DFT results

r2SCAN gives ScZrIr intermetallic (space group Pnma) a ⟨q$_{Bader}$⟩(Sc) of 1.52 e, a ⟨q$_{Bader}$⟩(Zr) of 1.39 e and a ⟨q$_{Bader}$⟩(Ir) of -2.92 e.

r2SCAN+rVV10 predicts that the aluminum oxide Al$_3$O$_4$ (space group C2/c) has a magnetization M of 0.00 μB per atom.

r2SCAN shifted to the HSE06 gap predicts that manganese(II) hexacyanoruthenate(II) (space group P$\bar{3}$1m) has an ordinary refractive index at 589 nm of 1.94 and a real part of the refractive index for E ∥ c at 589 nm of 2.19.

r2SCAN predicts that the (001) surface plane of BiLaSrBaO$_6$ (space group P$\bar{1}$) (outermost layer O, subsurface BaSr, O and O, from the bulk band edges) has a surface electron affinity (EA) of 1.82 eV.

PET-MAD-S 1.6+D3(BJ) (machine-learned potential) predicts that Au$_4$S$_4$IBr$_3$ (space group P1) has a B$_0$ of 23 GPa.

PBEsol+DMFT gives Sr$_2$RuGa intermetallic (space group R3m) (biaxially strained by -1.5% in the (0001) plane) a largest paramagnetic-state d-shell local moment at long times of 0.110 μ_B, a largest equal-time local magnetic moment of any d shell of 1.373 μ_B and a quasi-particle mass in units of the bare band mass of 1.085.

HSE06 gives cesium strontium chloride (space group P4/mbm) a C$_{44}$ of 8.16 GPa, a polycrystalline Poisson's ratio ν (Hill average) of 0.294, a polycrystalline P-wave velocity of 3.368 km/s, a polycrystalline transverse sound velocity of 1.820 km/s and a Debye temperature derived from elastic moduli of 183.0 K.

r2SCAN+rVV10 gives ThTe (space group Pm-3m) an enthalpy of formation of -1.28 eV/atom.

r2SCAN+U predicts that the potassium manganese plutonium chloride KMnPuCl$_6$ (space group P$\bar{3}$1c) has a mean atomic volume of 30.7 Å3/atom.

r2SCAN predicts that Y$_6$Co$_2$Al intermetallic (space group Immm) has a 4d-projected electron count per Y site in the occupied bands of 2.1, a centre of gravity of the occupied Y 4d states with respect to the Fermi energy of -1.44 eV, a 3d-projected electron count per Co site in the occupied bands of 7.9, a centre of gravity of the occupied Co 3d states with respect to the Fermi energy of -1.91 eV, a 3p-projected electron count per Al site in the occupied bands of 2.6 and a centre of gravity of the occupied Al 3p states with respect to the Fermi energy of -1.54 eV.

r2SCAN+rVV10 gives the cesium sodium lithium bromide CsNaLiBr$_3$ (space group Cmcm) a V$_{zz}$ at the Cs nucleus of 4.09 ×10²¹ V/m², an EFG asymmetry (Cs) of 0.20, a magnitude of C$_Q$(Cs) of 0.339 MHz, a highest ν$_{NQR}$(Cs) of 0.072 MHz, a V$_{zz}$ at the Na nucleus of -0.188 ×10²¹ V/m² and an EFG asymmetry (Na) of 0.71.

r2SCAN gives Ba2Sc2O5 (space group Ima2) (at 600 K) a frequency at 50% cumulative lattice thermal conductivity for 100 nm grains of 55 cm⁻¹ and a frequency at 90% cumulative lattice thermal conductivity for 100 nm grains of 427 cm⁻¹.

HISS predicts that a (100)-oriented slab of WIr$_3$ intermetallic (approximately 9 Å in thickness, {0001}-oriented with respect to the parent hexagonal axes) has a WF of 5.60 eV.

PET-OMat-S (machine-learned potential) gives CdCuAgGeSe$_4$ (space group I$\bar{4}$) a mean atomic volume of 25.5 Å3/atom.

HSE06 predicts that Al vacancy in Al5C3N (space group P63/mmc) (site 4f at 1/3 2/3 0.05) has a triple acceptor level (2−/3−) above E$_v$ of 1.21 eV and a triple acceptor level (2−/3−) below E$_c$ of 1.11 eV.

r2SCAN predicts that Ca7B2 (space group P2/m) has a calculated band gap E$_g$ of 0.00 eV.

r2SCAN+rVV10 gives Rb₂Mn₂USe₆ (space group C2/m, monoclinic) a magnitude of C$_Q$(Mn) of 3.23 MHz and a highest ν$_{NQR}$(Mn) of 0.871 MHz.

r2SCAN predicts that Y2Sc2Ga2O (space group I4/mmm) has a σ$_{abs}$/V for a small spherical nanoparticle in water at λ = 400–700 nm of 22 μm²/μm³ and a σ$_{abs}$/V for a small spherical nanoparticle in water at λ = 700–1350 nm of 4.9 μm²/μm³.

r2SCAN+rVV10 gives HfSe2 (space group R-3m) a root mean square atomic displacement (Hf, ∥ c, 298 K) of 0.132 Å, a Hf RMS displacement ⊥ c at 298 K of 0.085 Å, a root mean square atomic displacement (Se, ∥ c, 298 K) of 0.108 Å and a Se RMS displacement ⊥ c at 298 K of 0.092 Å.

HSE06 predicts that C$_{18}$H$_{16}$CoN$_{14}$O$_2$ (space group P$\bar{1}$) has a calculated band gap E$_g$ of 3.85 eV.

LAK gives the titanium selenide Ti$_5$Se$_4$ (space group I4/m) a N(E) within ~0.4 eV of E$_F$ of 0.730 states/eV per atom.

r2SCAN predicts that the hafnium zinc antimonide Hf$_6$ZnSb$_2$ (space group P$\bar{6}$2m) has a 5p-projected electron count per Sb site in the occupied bands of 3.6 and a centre of gravity of the occupied Sb 5p states with respect to the Fermi energy of -3.93 eV.

HSE06 predicts that the point defect $\mathrm{N_{Se}}$ in Zn$_2$SeS (space group P$\bar{4}$m2) has an acceptor level (0/−) above E$_v$ of 0.10 eV and an acceptor level (0/−) below E$_c$ of 2.66 eV.

LDA gives hexagonal diamond silicon (under +1.5% shear between [1$\bar{1}$00] and [0001]) a lowest q = 0 optical phonon frequency ν$_{opt}$ (minus sign if imaginary) of 93.92 cm⁻¹.

r2SCAN+U predicts that the bismuth nickel cobalt oxide Bi$_2$NiCoO$_6$ (space group P2$_1$/c) has a density of states at the Fermi level with spin-orbit coupling of 0.38 per eV per atom.

r2SCAN predicts that OsRuRh$_8$ intermetallic (space group P2/m) (biaxially strained by -3% in the (100) plane) has a mean atomic volume of 13.1 Å3/atom.

r2SCAN+rVV10 shifted to the HSE06 gap predicts that C$_{13}$H$_{10}$N$_2$O$_2$ (space group P$\bar{1}$) has a direct absorption edge (α = 1 μm⁻¹) of 4.01 eV, a calculated absorption edge offset above E$_g$ of 0.03 eV, a direct absorption edge (α = 10 μm⁻¹) of 4.91 eV, a direct optical absorption coefficient α at λ = 589 nm of 0.00 per μm and a photovoltaic efficiency limit of a 0.5 μm film from direct optical transitions of 0.0 %.

r2SCAN+D4 gives CdSb-type zinc monoantimonide a shear modulus (isotropic average) of 36.0 GPa, an E$_{iso}$ of 89.3 GPa, an isotropic transverse contraction ratio of 0.242, a C$_{11}$ of 104 GPa, a C$_{12}$ of 34.1 GPa and a C$_{13}$ of 34.3 GPa. In experiments on it, the shear modulus is 30.6 GPa (polycrystal, 295 K, from ultrasonic speeds and density), the Young's modulus is 80.6 GPa (single crystal, 300 K, Hill average of ultrasonic elastic constants) and the Poisson's ratio is 0.253 (single crystal, 300 K, Hill average of ultrasonic elastic constants).

r2SCAN+rVV10 predicts that AlHS (space group Pnnm) has an Al–H nearest-neighbor distance of 1.57 Å and an Al–S nearest-neighbor distance of 2.29 Å.

r2SCAN predicts that the aluminum tantalum oxide Al$_2$TaO$_5$ (space group P$\bar{1}$) has a highest magnetic moment on any atom of 0.17 μ_B, a μ_0M_s of 0.02 T and an energy gain of the FM state over the most stable alternative spin configuration of 16 meV per magnetic atom.

r2SCAN shifted to the HSE06 gap gives the potassium thallium palladium fluoride K$_2$TlPdF$_6$ (space group C2/m) a RI (long-wavelength limit) of 1.79, an ε$_{inf}$ of 3.19, a RI at 589 nm of 1.96, a long-wavelength birefringence of 0.046, a Δn at 589 nm of 0.124 and a direct absorption edge (α = 1 μm⁻¹) of 2.29 eV.

r2SCAN gives SnScO$_2$F (space group P4mm) a 3d-projected electron count per Sc site in the occupied bands of 1.1, an occupied Sc 3d band center relative to the valence band maximum of -4.03 eV, a 5s-projected electron count per Sn site in the occupied bands of 1.6, an occupied Sn 5s band center relative to the valence band maximum of -3.76 eV, a 5p-projected electron count per Sn site in the occupied bands of 1.1 and an occupied Sn 5p band center relative to the valence band maximum of -3.13 eV.